Computed values

Task: estimate the DFT-r2SCAN result for α-BBO (barium borate).
Answer: electron Fröhlich coupling constant 3.48, conduction-band polaron binding energy 165 meV, m*_pol (electron) 1.3 m_e, αh 9.29 and average LO phonon energy 45 meV

Task: estimate the DFT-r2SCAN result for TiNi2S4 (space group Imma).
Answer: crystal density 4.16 g/cc, signed distance to the hull of all other phases (positive above) 39 meV per atom, cohesive energy of the solid 4.55 eV per atom and DOS at EF 0.32 per eV per atom

Q: What does vdW-DF2 give for β-germanium(IV) nitride (space group P63/m)?
A: The unit-cell parameter a is 8.272 Å and the lattice constant c is 3.176 Å.
Measurements on Ge3N4 (P63/m) find a = 8.038, c = 3.074 Å (powder).

Q: What does r²SCAN+rVV10 give for NbAgTe2 (space group Cm)?
A: The density of states at the Fermi level with spin-orbit coupling is 0.23 per eV per atom.

Task: estimate the DFT-r2SCAN result for ZnPtMgY (space group F-43m).
Answer: bare plasma frequency ωpl 6.02 eV, vF,rms 7.32 ×10⁵ m/s and product of electrical resistivity ρ and carrier mean free path λ 10.2 ×10⁻¹⁶ Ω m²

Q: What does r²SCAN with HSE06 band edges give for N substituting for O (N_O) in Na2RbBO3 (space group Pmmn) (Wyckoff position 4f (0.54, 0.25, 0.66), growth conditions most favorable for the defect) (remark: further charges may be stable)?
A: The defect formation energy at mid-gap is 1.41 eV.

Q: What does PBEsol+D3(BJ) give for C14H18Cu2Cl4N2 (space group C2/m) (remark: doubtful: it includes the strain energy of another functional's geometry)?
A: The heat of formation is -0.15 eV per atom.

Task: estimate the DFT-r2SCAN result for InRu5Ti4 (space group P4/mmm).
Answer: heat of formation -0.71 eV per atom